Computed values

cubic RuTiSr$_{2}$O$_{6}$ (Fm$\bar{3}$m) was studied in PET-OMat-S (machine-learned potential), where its K$_{0}$ equals 174 GPa.

Zn3In2S6 (P3m1) was studied in r²SCAN+rVV10, where its volume equals 21.3 Å³ per atom. In experiments on it, the volume is 22.29 Å³/atom (diffraction).

monoclinic CrSi$_{2}$O$_{7}$ (C2) was studied in HSE06 hybrid DFT, where its calculated E$_{gap}$ equals 4.22 eV.

tetragonal InZn$_{2}$AgTe$_{4}$ (I$\bar{4}$) (temperature: 600, bands: hse06, carriers: electrons, doping: 19) was studied in phonons at Γ and the response to a field (r²SCAN+rVV10), where its static dielectric constant used in AMSET equals 11.3 and its effective polar-mode energy E$_{po}$ equals 22 meV.

Within r²SCAN+U, K2NiF4 (I4/mmm) is found to have a per cent change in a-axis length for a unit-cell volume change of 1 per cent of 0.31 and a % change in c per 1% change in cell volume of 0.38.

Within PET-MAD-S 1.6+D3(BJ) (machine-learned potential), monoclinic Ti$_{3}$ZrS$_{8}$ (C2/m) is found to have a volume of 20.5 Å³ per atom.

CuAu-ordered CuInTe2 (P-4m2) was studied in r²SCAN+SOC (remark: The undoped crystal's own electrons and holes change the coefficient by 10 μV/K or more up to 10¹⁸ per cm³ at 300 K, up to 10¹⁹ at 600 K and up to 10²⁰ at 900 K, and the second set's often at heavier doping and lower temperature too. Those values, of which some even have their sign reversed, hang on the gap, and on giving electrons and holes the same relaxation time. r2SCAN usually makes a gap too narrow. HSE06 gives these bands a gap of 0.63 eV), where its Seebeck coefficient S (undoped, DOS scattering, 300 K) equals -315 uV/K, its Seebeck coefficient S (undoped, DOS scattering, 600 K) equals -189 uV/K and its Seebeck coefficient S (undoped, DOS scattering, 900 K) equals -154 uV/K.

Within HSE06 hybrid DFT, monoclinic FeLi$_{2}$F$_{5}$ (C2/c) is found to have a largest sphere-integrated Fe moment magnitude of 4.09 Bohr magnetons and a largest sphere-integrated F moment magnitude of 0.10 Bohr magnetons.

orthorhombic RhRu$_{3}$Hf$_{4}$ (Pmmm) was studied in r2SCAN meta-GGA, where its ε″ (interband, 0.5 eV) equals 50, its ε″ (interband, 0.75 eV) equals 35, its ε″ (interband, 1 eV) equals 25, its ε″ (interband, 1.25 eV) equals 23, its ε″ (interband, 1.5 eV) equals 20 and its ε″ (interband, 2 eV) equals 17.

Within r2SCAN meta-GGA, trigonal AuCu$_{7}$Pt$_{4}$ (P$\bar{3}$m1) is found to have a plasma energy of 6.76 eV, an rms electron group velocity at E$_{F}$ of 8.18 ×10⁵ m/s, a ρ·λ of 9.00 ×10⁻¹⁶ Ω m², a ħω_p,min of 4.45 eV, a largest principal plasma frequency of 7.66 eV and a ρ × λ (best axis) of 7.03 ×10⁻¹⁶ Ω m².

tetragonal pentaerythritol (C$_{5}$H$_{12}$O$_{4}$) was studied in r²SCAN+rVV10, where its V$_{zz}$(O) equals -16.0 ×10²¹ V/m², its asymmetry parameter of the electric field gradient at O equals 0.93, its O quadrupolar coupling magnitude equals 9.93 MHz and its position of the highest-frequency peak in the oxygen NQR spectrum equals 2.66 MHz.

In substituting for Cd in stannite SnCdAg$_{2}$S$_{4}$ (optimal growth conditions for forming the defect) was studied in r²SCAN+rVV10 with HSE06 band edges, where its defect formation enthalpy with the Fermi energy at midgap equals 0.32 eV.

Within r²SCAN+rVV10, Sn8Sb4Te3 (C2/m) is found to have a volume of 31.3 Å³ per atom.

Within r2SCAN meta-GGA, Hf5Mn7 (P-3m1) is found to have a magnetic moment of 0.00 μB per atom.

The (10-11) surface of CaGa2As2 (P63/mmc) (ending in half a plane of CaGa2 over Ga) was studied in r2SCAN meta-GGA, where its outward relaxation of surface Ca atoms relative to the slab center equals -0.19 Å.

Within r2SCAN meta-GGA, hexagonal GaAu$_{3}$Sr (P6$_{3}$/mmc) (remark: metallic, and in good metals electrons carry most of the heat) is found to have a bulk-to-shear modulus ratio of 4.04, a longitudinal speed of sound of 3.00 km/s, a transverse sound velocity of 1.29 km/s, an average speed of sound of 1.46 km/s, a T$_{D}$ of 155 K and a minimum lattice thermal conductivity of 0.40 W/(m·K).

Within r²SCAN+rVV10, a-Si$_{0.47}$N$_{0.43}$O$_{0.1}$ (ρ = 2.589 g/cm³) (remark: a learned potential made the glass) is found to have an average BEC of N of -2.55 e, an average BEC of O of -2.11 e and an average BEC of Si of 2.79 e.

rhombohedral V$_{4}$InSe$_{8}$ (R$\bar{3}$m) was studied in r2SCAN meta-GGA, where its calculated E$_{gap}$ equals 0.00 eV.

Within r²SCAN+rVV10, orthorhombic GaY$_{3}$Te$_{6}$ (Cmc2$_{1}$) is found to have an E_above_hull of 48 meV/atom, a cohesive energy of 4.42 eV per atom, a crystallographic density D$_{x}$ of 5.70 g/cc and an E$_{form}$ (SOC) of -1.302 eV per atom.

Within r²SCAN+rVV10, monoclinic RuRb$_{2}$Cl$_{4}$F$_{2}$ (C2/m) is found to have a Rb 4p electron count per atom (filled states) of 6.0, an occupied Rb 4p band center relative to the valence band maximum of -9.48 eV, a Ru 4d electron count per atom (filled states) of 6.0, an occupied Ru 4d band center relative to the valence band maximum of -3.57 eV, a Cl 3p electron count per atom (filled states) of 5.5 and an occupied Cl 3p band center relative to the valence band maximum of -2.60 eV.

rhombohedral Li$_{3}$KB$_{4}$O$_{8}$ (R$\bar{3}$) was studied in r2SCAN meta-GGA, where its 298 K rms displacement ⟨u_c²⟩^(1/2) of oxygen atoms equals 0.092 Å and its root-mean-square displacement of oxygen perpendicular to the c axis at 298 K equals 0.088 Å.

Within r2SCAN meta-GGA, SrCa7 (Fm-3m) is found to have a ⟨q$_{Bader}$⟩(Sr) of 0.84 e and a ⟨q$_{Bader}$⟩(Ca) of -0.03 e.

Within r2SCAN meta-GGA, cubic GaIrRuV (F$\bar{4}$3m) (at p = 3 GPa) is found to have a length of lattice vector a of 5.991 Å, a crystallographic density D$_{x}$ of 12.79 g/cc, an average distance from each atom to its closest neighbor of 2.594 Å, a minimum first-shell distance around V of 2.594 Å, a d$_{max}$ from V to its first coordination shell of 2.594 Å and a relative volume change of -1.127 %.

the hexagonal MoTe$_{2}$(0001)/orthorhombic SiSe$_{2}$(010) interface was studied in r²SCAN+rVV10 with HSE06 band edges, where its valence band offset ΔE$_{v}$ (positive if lower in the substrate) equals 1.25 eV and its conduction band offset ΔE$_{c}$ (positive if lower in the substrate) equals -0.19 eV.

spinel Cr$_{2}$MgO$_{4}$ (T/K = 600) was studied in r²SCAN+U, where its frequency at 50% cumulative lattice thermal conductivity for 100 nm grains equals 128 cm⁻¹ and its frequency at 90% cumulative lattice thermal conductivity for 100 nm grains equals 312 cm⁻¹.

orthorhombic GeTe was studied in r²SCAN+rVV10, where its r2SCAN phonon thermal conductivity in the a direction at room temperature from Boltzmann transport theory equals 0.92 W/(m·K), its b-axis κ$_{l}$ at room temperature obtained by solving the BTE with the r²SCAN functional equals 6.18 W/(m·K), its c-axis lattice thermal conductivity at room temperature from the Boltzmann transport equation with r2SCAN equals 2.48 W/(m·K), its MFP below which phonons contribute 50% of κ$_{lat}$ at room temperature (r²SCAN, BTE) equals 22.0 nm, its r2SCAN-BTE orientationally averaged lattice thermal conductivity at room temperature in the isotopically pure limit equals 3.34 W/(m·K) and its four-phonon contribution to the total scattering rate of heat-carrying phonons at room temperature (BTE, r2SCAN) equals 19.0 %. When GeTe (R3m) is measured, the thermal conductivity is 3 W/(m K) (1e+21 carriers per cm³, 300 K, lattice part, pristine, p-type). When GeTe (rhombohedral, R3m) is measured, the thermal conductivity is 3.37 W/(m K) (polycrystal, 7.8e+20 carriers per cm³, 298 K, lattice part).

monoclinic FeLiI$_{4}$ (P2/m) (spin polarisation off) was studied in MS1, where its density of electronic states g(E) within roughly 0.4 eV on either side of the Fermi level equals 1.070 states/eV per atom.

tetragonal GaMgAgTe$_{3}$ (I$\bar{4}$2d) was studied in r2SCAN meta-GGA, where its calculated E$_{gap}$ equals 1.24 eV.

Within r2SCAN meta-GGA, cubic AuMgCa$_{4}$ (F$\bar{4}$3m) is found to have an Au 5d electron count per atom (filled states) of 9.9 and a barycentre of the filled part of the Au 5d band referenced to the Fermi energy of -4.87 eV.

rhombohedral Ga$_{3}$Na$_{3}$GeO$_{8}$ (R$\bar{3}$m) was studied in r2SCAN meta-GGA, where its E_above_hull equals 10 meV/atom, its cohesive energy equals 4.57 eV per atom and its crystallographic density D$_{x}$ equals 4.91 g/cc.

trigonal PtSnZrS$_{6}$ (P3m1) (under +2.25% shear between [11$\bar{2}$0] and [1$\bar{1}$00]) was studied in DD-RSH-CAM, where its calculated direct gap E$_{g}$,dir equals 2.040 eV.

Within r²SCAN+rVV10, orthorhombic AgNa$_{4}$Br$_{5}$ (Immm) is found to have an E_above_hull of 6 meV/atom, a cohesive energy of 3.03 eV per atom and a crystallographic density D$_{x}$ of 3.96 g/cc.